First-principles data

In experiments on YAl3 (P63/mmc), the formation enthalpy is -185.6 kJ/mol (Calvet calorimetry). D019 yttrium trialuminide (P63/mmc) was studied in vdW-DF2, where its E_f equals -0.5 eV atom⁻¹.
C6H18FeHgN4Sb2Se5 (P-1) was studied in r²SCAN+rVV10, where its number of 2p electrons per nitrogen atom in filled states equals 3.7, its occupied N 2p band center relative to the valence band maximum equals -6.86 eV, its number of 1s electrons per hydrogen atom in filled states equals 0.6, its occupied H 1s band center relative to the valence band maximum equals -7.05 eV, its number of 5d electrons per mercury atom in filled states equals 10 and its occupied Hg 5d band center relative to the valence band maximum equals -7.07 eV.
Within HSE06 + SOC, Cs3AuGe4 (Pmmn) is found to have a S_a (undoped, 600 K) of -548 μV K⁻¹, a S_a (undoped, 900 K) of -482 μV K⁻¹, a thermoelectric power of the undoped crystal parallel to the b axis at 600 K of -1128 μV K⁻¹, a thermoelectric power of the undoped crystal parallel to the b axis at 900 K of -770 μV K⁻¹, a Seebeck coefficient S_c of the undoped material at 600 K of 349 μV K⁻¹ and a Seebeck coefficient S_c of the undoped material at 900 K of 288 μV K⁻¹.
Within DFT-r2SCAN, MnFeSi (P-62m) is found to have a real part of the dielectric function at 633 nm of 2.9 and an imaginary dielectric function ε_2(633 nm) of 27.
Within DFT-r2SCAN, Hf2FeSb (P21/m) is found to have an avg. Bader charge (Hf) of 1.37 e, an avg. Bader charge (Fe) of -1.40 e and an avg. Bader charge (Sb) of -1.33 e.
Within DFT-r2SCAN, In2NAs (P3m1) (+3% biaxial strain in the (10-10) plane, other dimensions held) is found to have a density of states within about 0.2 eV of the Fermi energy of 0.181 states/eV per atom, an average Fermi velocity of 3.711 10⁵ m/s, a direction-averaged ω_p of 2.082 eV, a directionally averaged resistivity–mean free path product of 52.74 10⁻¹⁶ Ω m², a total energy per atom referenced to zero strain of 21.18 meV/atom and an average in-plane normal stress (+ tensile, − compressive) of 4.890 GPa.
K3Au3Sb2 (R-3m) was studied in r²SCAN+rVV10, where its hull distance equals 0.0 meV/atom, its E_coh equals 2.98 eV atom⁻¹, its volumetric mass density equals 6.71 g/cm^3 and its spin-orbit-corrected formation energy per atom equals -0.496 eV atom⁻¹.
CuAmF6 (Fm-3m) was studied in DFT-r2SCAN, where its effective valence band density of states (300 K) equals 2.1e+20 cm⁻³, its splitting between the top valence band and the next same-spin band equals 0.41 eV and its absolute energy difference between the majority- and minority-spin VBMs equals 0.92 eV.
A neutral Cr vacancy in Y2CrAgC (P4/mmm) (30-atom cell, from the pure elements) was studied in DFT-PBEsol, where its E_f equals 2.1 eV.
Ru2P2S (Pbcn) was studied in r²SCAN+rVV10, where its net magnetization equals 0.0 Bohr magnetons per atom.
In the lab, K2SrTa2O7 (I4/mmm) shows an optical gap of 3.8 eV (roughly, at an unstated temperature, by diffuse reflectance, on a powder). K2SrTa2O7 (I4/mmm) (-1% uniaxial strain along [110]) was studied in DFT-HSE06, where its calculated bandgap energy equals 3.6 eV.
ordered Ta0.5Nb0.5Mo (P4/mmm) was studied in DFT-r2SCAN, where its ρ × λ (worst axis) equals 7.15 ×10⁻¹⁶ Ω m².
Within PBEsol+DMFT at 600 K with J = 0.35 eV and a fixed double counting, paramagnetic, Ti3Co8ZnSi4 (Pm-3m) (j: 0.35, double counting: fixed, bands: pbesol, kelvin: 600) is found to have a paramagnetic DMFT band gap of 0.0 eV, a DMFT mass renormalization of 1.49, a DMFT Sommerfeld coefficient C_el/T per formula unit of 83.9 mJ/(mol K²), a largest persistent on-site moment along one axis in the paramagnetic DMFT solution of 0.28 μB and a largest equal-time local moment ⟨m_z²⟩^(1/2) from dynamical mean-field theory (DMFT) of 1.53 μB.
Na4H2O2BrCl (Pm) (-3% uniaxial strain along [010], other dimensions held) was studied in PET-OMat-S (machine-learned potential), where its total energy per atom referenced to zero strain equals 3.251 meV/atom and its uniaxial stress (tension positive) equals -2.130 GPa.
BiAsTeSe2 (R3m) was studied in HSE06 + SOC, where its intrinsic a-axis conductivity per unit relaxation time (σ_a/τ) at T = 300 K equals 0.0072 ×10¹⁸ per Ω m s, its intrinsic a-axis conductivity per unit relaxation time (σ_a/τ) at T = 600 K equals 0.28 ×10¹⁸ per Ω m s, its intrinsic a-axis conductivity per unit relaxation time (σ_a/τ) at T = 900 K equals 1.4 ×10¹⁸ per Ω m s, its intrinsic c-axis conductivity normalised by the relaxation time τ at 300 K equals 0.0027 ×10¹⁸ per Ω m s, its intrinsic c-axis conductivity normalised by the relaxation time τ at 600 K equals 0.086 ×10¹⁸ per Ω m s and its intrinsic c-axis conductivity normalised by the relaxation time τ at 900 K equals 0.40 ×10¹⁸ per Ω m s.
Bi4Cu3V2O14 (P-1) was studied in DFT-r2SCAN, where its hull distance equals 0.0 meV/atom, its E_coh equals 4.63 eV atom⁻¹, its volumetric mass density equals 7.27 g/cm^3 and its spin-orbit-corrected formation energy per atom equals -1.512 eV atom⁻¹.